Formula  Symmetry  System  experiment  Theory  Remark  Result
tetragonal AuTiV2  P42/mmc, no. 131  -  -  r2SCAN  -  zz component of the Ti electric-field-gradient tensor in its principal axis system 3.33 ×10²¹ V/m²; Ti quadrupolar asymmetry parameter η_Q 0.02; absolute value of the nuclear quadrupole coupling constant of titanium 19.9 MHz; Ti NQR frequency ν_NQR (highest line) 4.27 MHz; zz component of the V electric-field-gradient tensor in its principal axis system -0.99 ×10²¹ V/m²
tetragonal Li8P4Ti  P42mc, no. 105  -  -  r2SCAN  -  K_0 45 GPa
tetragonal ordered InAs0.8Sb0.2  I-4m2, no. 119  +1.6% uniaxial strain along [001]  -  WC  -  average volume per atom 29.9 Å³ per atom
PbMn2I6  C2/m  -  -  HSE06  -  maximum absolute site-projected moment within Mn spheres 4.64 μB
orthorhombic Pd3Zn5  Cmmm, no. 65  -  -  r2SCAN  metallic, and in good metals electrons carry most of the heat  B/G 3.20; longitudinal speed of sound 4.57 km s⁻¹; shear-wave speed c_s 2.15 km s⁻¹; average sound velocity 2.42 km s⁻¹; characteristic Debye temperature Θ 299 K; κ_L,min 0.85 W m⁻¹ K⁻¹
trigonal AgC2N3  P3121, no. 152  -  AgC2N3 (Pnma): volume = 14.53 Å³/atom (diffraction)  r2SCAN+D4  -  average volume per atom 13.6 Å³ per atom
trigonal CeLaO2Se  P3m1, no. 156  -  -  r2SCAN  -  conduction-band density-of-states effective mass 2.0 m₀; effective density of states for electrons at T = 300 K 7.3e+19 per cm³; gap to the next-higher conduction band in the same spin channel 0.35 eV; energy distance to the bottom of the conduction band of opposite spin 0.25 eV; hole effective mass m_p* 38 m₀; effective hole mass for density of states calculations 15 m₀
trigonal Mg6Pd2Rh  P-3m1, no. 164  -  -  r2SCAN  -  shear modulus μ 27.0 GPa; Young modulus 72.4 GPa; Poisson's ratio (μ) 0.34; crystal density 4.98 g cm⁻³; K 75.1 GPa; universal anisotropy factor A_U 4.4